Q: What does r2SCAN, of the electrons alone, at long wavelengths give for TiNa₃OF₅ (P2₁, no. 4)?
A: The index of refraction is 1.480 and the birefringence magnitude is 0.057.

Q: What does r²SCAN give for SrP₂O₆ (Pc, no. 7)?
A: The r2SCAN-calculated ε_inf is 2.54.

Q: What does Tersoff (force field) give for hexagonal-diamond Ge (P63/mmc) (at 1.5 GPa)?
A: The volume per atom is 22.2 Å^3/atom.
In experiments on Ge (Fd-3m) at ambient pressure, the volume is 22.64 Å³/atom (298 K, diffraction).

Q: What does r2SCAN+D4 give for ScTeI (P2₁/m, no. 11)?
A: The CBM effective mass is 1.26 m₀.

Q: What does r2SCAN+U give for Pa₂CoO₆ (C2/m, no. 12)?
A: The total magnetic moment per atom is 0.00 μB per atom.

Q: What does r²SCAN give for Ga₅Zr₁₁ (Amm2, no. 38)?
A: The transport spin polarization (negative if minority spins dominate) is 3 %, the smallest unscreened plasma frequency for any polarisation direction is 1.16 eV, the maximum plasma frequency over all directions is 2.12 eV, the resistivity–mean free path product is 27.3 10⁻¹⁶ Ω m², the resistivity–mean free path product along the most favorable axis is 20.8 10⁻¹⁶ Ω m² and the ρλ figure of merit along the least favorable axis is 57.4 10⁻¹⁶ Ω m².

Task: estimate the r2SCAN+rVV10 result for Mo₃Ti₂Si₃ (Cmcm, no. 63).
Answer: density ρ 6.59 g/cm3, E_compound − E_competing phases 73 meV/atom, cohesive energy per atom 5.86 eV per atom and density of states at the Fermi level 0.69 per eV per atom

Task: estimate the r²SCAN result for GdPtIn (P-62m).
Answer: total magnetic moment per atom 2.48 μB per atom

Task: estimate the PET-OMat, anharmonic (SCPH), on a structure that the potential relaxed and DFT didn't result for Cu₃KO₄ (P4/mmm, no. 123) (temperature: 300).
Answer: lowest static phonon frequency in the supercell at room temperature (SCPH, machine-learned potential) 23 cm⁻¹, static frequency of the softest cell-doubling mode at room temperature (SCPH, machine-learned potential) 23 cm⁻¹, lattice anharmonicity σ for thermal plus zero-point displacements at room temperature by SCPH with a machine-learning force field 0.28, vibrational free energy at room temperature from SCPH with a machine-learned potential 11.1 meV/atom, minimum T with no imaginary phonon modes (SCPH + MLIP) 0.0 K and anharmonicity measure σ^A at room temperature without zero-point motion (SCPH, machine-learned potential) 0.27

Q: What does PBEsol+DMFT at 600 K, paramagnetic give for VTiSr₂O₆ (Fm-3m, no. 225) (double counting: following, kelvin: 600)?
A: The calculated paramagnetic-phase band gap from dynamical mean-field theory is 0.3 eV, the largest long-lived local moment along one axis in paramagnetic DMFT is 0.9 μB and the largest equal-time local moment along one axis in DMFT is 1.55 μB.

Task: estimate the GGA-PBEsol result for AlMoWTi (F-43m, no. 216) (remark: doubtful).
Answer: bulk resistivity at room temperature 96.2 μΩ cm

Task: estimate the r²SCAN result for Al₃GaZn₂Ti₂ (Cmmm, no. 65).
Answer: bulk resistivity at room temperature 7.6 μΩ cm

Q: What does r²SCAN give for Na2UTe2O10 (C2/m)?
A: The clamped-ion dielectric permittivity ε(∞) is 3.55, the lowest optic-mode frequency ω_opt,min is 69 cm⁻¹, the highest Γ-point phonon frequency including LO–TO splitting is 896 cm⁻¹ and the Na vibrational wavenumber (in phase with its own images) is 167 cm⁻¹.

Task: estimate the HSE06@PBE result for the (10-10) surface of cinnabar CdTe (P3121) (5.2 Å film).
Answer: calculated energy gap 1.33 eV
Experimentally, bulk CdTe (zinc blende, F-43m) has a band gap of 1.47 eV (298 K).

Task: estimate the r²SCAN result for LaCmO₃ (P3m1, no. 156).
Answer: largest atomic magnetic moment 6.32 μB, saturation magnetic polarisation J_s 0.00 T and E(lowest non-FM order) − E(FM) -12 meV per magnetic atom

Q: What does GGA-PBE give for a neutral Al vacancy in zinc-blende AlAs (F-43m) (54-atom cell, As-rich)?
A: The E_f is 2.85 eV.